1. BeHgS2 in P3m1, trigonal: r2SCAN+rVV10 computed smallest direct gap 1.098 eV
2. Rb2PdI6 in Fm-3m, +1.5% uniaxial strain along [111]: HSE06+D3(BJ) computed smallest direct gap 0.418 eV
3. wurtzite ZnO in P63mc, +3.6% biaxial strain in the (0001) plane, other dimensions held: HSE06@PBE computed smallest direct gap 2.412 eV [observed: unstrained ZnO (P63mc): band gap 3.2 eV (300 K)]
4. rock salt strontium sulfide, +1.5% (001) biaxial strain, out-of-plane dimension fixed: DFT (PBE) computed smallest direct gap 2.939 eV [observed: unstrained SrS (NaCl type, Fm-3m): smallest direct gap 4.83 eV (single crystal, 2 K, direct gap at X point)]
5. BST50 in Pmm2, orthorhombic, at a pressure of 9 GPa: DFT (LDA) computed smallest direct gap 2.051 eV [observed: BaSrTi2O6 (alloy, Pm-3m): smallest direct gap 3.96 eV (film, optical transmittance)]
6. AlAuS3 in Cc, monoclinic: DFT (PBEsol) (remark: doubtful: the gap is so narrow that the bands may be crossed or inverted) computed smallest direct gap 0.494 eV
7. InAlP2 in P-4m2, on the lattice of GaAlP2: HSE06@PBE computed smallest direct gap 2.448 eV [observed: In0.5Al0.5P (zincblende random alloy, F-43m): smallest direct gap 2.6 eV (film, low-temperature optical absorption)]
8. rock-salt PbSe in Fm-3m: hybrid DFT (HSE06) computed smallest direct gap 0.912 eV [observed: smallest direct gap 0.29 eV (rocksalt, 300 K, direct)]
9. zinc blende gallium antimonide in F-43m, cubic, (110) biaxial strain, ε = -1%: DFT (PBE) (remark: doubtful: the gap is so narrow that the bands may be crossed or inverted) computed smallest direct gap 0.121 eV [observed: unstrained GaSb (sphalerite, F-43m): band gap 0.72 eV (at Γ)]
10. LiS2Sc in R-3m, rhombohedral, uniaxial [1-100] strain of +1.5%: PBE0 computed smallest direct gap 4.286 eV
11. MgSnO2 in Imma, +0.5% uniaxial strain along [010]: PBE+D3(BJ) computed smallest direct gap 1.803 eV
12. Ba3Hf2O9Zr in P4/mmm, tetragonal, +1% (001) biaxial strain, out-of-plane dimension fixed: HSE06@PBE computed smallest direct gap 5.356 eV